First-principles data

formula	space group	case	method	remark	result	measured
BiPSe3	P2_1/m	-	PBEsol+D3(BJ)	doubtful: it includes the strain energy of another functional's geometry	formation energy -0.09 eV atom⁻¹	-
CsTlGeSeS2	C2/m	-	r2SCAN+rVV10	-	formation energy relative to the convex hull 0.0 meV atom⁻¹; E_coh 3.50 eV atom⁻¹; mass per unit volume 4.95 g/cm³; E_form (SOC) -0.798 eV atom⁻¹	-
Pb7S5Se2	R-3m	at 2 GPa	PBEsol	-	average volume per atom 25.6 Å3/atom	-
cotunnite-type CaH2	-	-	r2SCAN	-	unit-cell edge length a 5.885 Å; c lattice constant 6.762 Å	a = 5.945, b = 3.592, c = 6.805 Å (powder X-ray diffraction, on the paper's own axes)
Zr2Pd9Ag	P4/mmm	-	r2SCAN	-	stiffness matrix element C11 227 GPa; stiffness matrix element C12 144 GPa; stiffness matrix element C13 142 GPa; stiffness matrix element C33 225 GPa; stiffness matrix element C44 88.6 GPa; stiffness matrix element C66 92.0 GPa	-
Ni2Pd8Zn	C2/m	-	r2SCAN	-	average Ni Bader charge 0.38 e; average Pd Bader charge -0.17 e; average Zn Bader charge 0.56 e	-
Zn2GeSiAs4	I-4	at 600 K	r2SCAN	-	lattice thermal conductivity along the a axis within a single 100 nm grain 4.6 W/(m K); single-grain lattice thermal conductivity κl (b axis, 100 nm grain) 4.6 W/(m K); κL ∥ c (within one 100 nm grain) 4.0 W/(m K)	-
ScHf2Zr	Imm2	-	r2SCAN	-	density of states at the Fermi level 0.64 per eV per atom	-
Zr12AuAl3	P4/mmm	-	r2SCAN	-	L* value 80; colour parameter a* 0.00; color parameter b* 1; chroma C* 1	-
Ba2CaBi2	P-3m1	-	r2SCAN+rVV10	-	∂Eg/∂p 62.3 meV/GPa; theoretical change in band gap per unit volumetric strain -1.72 eV; theoretical aV (lowest direct gap) -1.72 eV; K 27.6 GPa	-
FrNpBr6	R-3m	-	r2SCAN+U	-	net spin moment 0.00 μ_B/atom	-
Sb5O6(PO4)	P2_12_12_1	-	r2SCAN	-	clamped-ion dielectric permittivity ε(∞) 4.43; ε_ionic 16.5; real part of the refractive index 2.10; optical birefringence 0.110; electronic zero-frequency reflectivity R(0) 0.127; αe 31.3 Å³ per formula unit	-
InAl3As4	P-43m	small hole polaron	r2SCAN	no self-trapped carrier was found	energy gain of the trapped state over the delocalized state 0.00 eV	-
GaSnO(BO3)	Pnma	-	r2SCAN	-	bulk-to-shear modulus ratio 1.64; speed of sound (longitudinal) 5.59 km/s; transverse sound velocity 3.24 km/s; average sound velocity 3.60 km/s; Debye temperature 467 K; glass limit of κ_lat 1.3 W/(m K)	-
WTe2F	R-3m	-	r2SCAN	-	average volume per atom 23.2 Å3/atom	-
Ti3TaIr2O(311) surface	Fd-3m	-	r2SCAN	-	surface energy 2.46 J/m^2	-
Zn2SnSe4	I-42m	-	r2SCAN+rVV10	-	theoretical max. energy gap near EF 1.529 eV; theoretical E_gap (HOMO-LUMO) 1.529 eV	-
non-crystalline Si0.55Al0.36Zr0.09O1.82	-	-	r2SCAN	a learned potential made the glass	static dielectric constant 6.18	-
BaZnGeSe4	Ama2	at a temperature of 600 K	r2SCAN+rVV10	-	wavenumber below which vibrational modes carry 50% of the heat current 30 cm-1; wavenumber below which vibrational modes carry 90% of the heat current 88 cm-1	-
Tl2CeSb2S6	C2/m	-	r2SCAN+rVV10	-	ΔE(VB1–VB2) 0.07 eV	-
Au2InGaTe4	I-42m	at the lattice parameters of Ag2InGaTe4	SCAN+rVV10	-	theoretical energy band gap 0.00 eV	-
KIO3	R3c	-	HSE06	-	clamped-ion dielectric permittivity ε(∞) 3.14; real part of the refractive index 1.77; optical birefringence 0.135; electronic zero-frequency reflectivity R(0) 0.077; αe 8.82 Å³ per formula unit	KIO3 (monoclinic): refractive index = 1.832 (single crystal, at 589 nm, greatest principal value)
Ba6W2ON6	R-3	-	r2SCAN	-	shear modulus G 25.3 GPa; Young's modulus of elasticity 65.8 GPa; Poisson's ratio 0.30; mass per unit volume 6.38 g/cm³; K 53.4 GPa; elastic anisotropy (universal index) 0.69	-
HfCu2P2	P-3m1	-	r2SCAN	-	worst-axis ρ0λ 54.4 ×10⁻¹⁶ Ω m²	-
Mg4AgIn2	Cmmm	-	r2SCAN	-	unscreened Drude plasma frequency ħω_p 6.46 eV; smallest principal Drude plasma energy ħω_p 5.72 eV; lowest-energy plasmon 10.98 eV; LSPR quality factor −ε′/ε″ (λ = 633 nm) 0.81; solar absorptance of an opaque sample 24 %; visible transmittance T_vis at a film thickness of 10 nm 18 %	-
sphalerite (ZnS)	-	(Ag_Zn + Al_Zn) complex	HSE06	shallow levels aren't counted	highest stable q 1 e; lowest stable net charge 0 e	-
wurtz-stannite Ag2CdSnS4	-	-	r2SCAN+rVV10	-	average volume per atom 24.2 Å3/atom	-
CrCoP	Pnma	-	r2SCAN	-	Young's modulus of elasticity 281 GPa	-
Ti4Mn4Al	R-3	double counting: fixed, bands: r2scan, kelvin: 600	r2SCAN+DMFT at 600 K with a fixed double counting	-	DMFT magnetic-ion character of the band-edge states (lesser of the two edge values, 0 if there is no gap or a broad band defines it) 0.00 %	-
Nb2Co2InSb	I-42d	-	r2SCAN	signs depend on the cell's orientation	linear electrooptic coefficient r63 (electronic only) 0.68 pm/V; linear electrooptic coefficient r41 (electronic only) 0.68 pm/V	-
Na4IrO4	I4/m	-	r2SCAN	-	splitting between the top valence band and the next same-spin band 0.50 eV	-
Zr(C2O4)(OH)2	C2/c	-	r2SCAN	-	formation energy relative to the convex hull 15 meV atom⁻¹; E_coh 5.72 eV atom⁻¹; mass per unit volume 3.16 g/cm³	-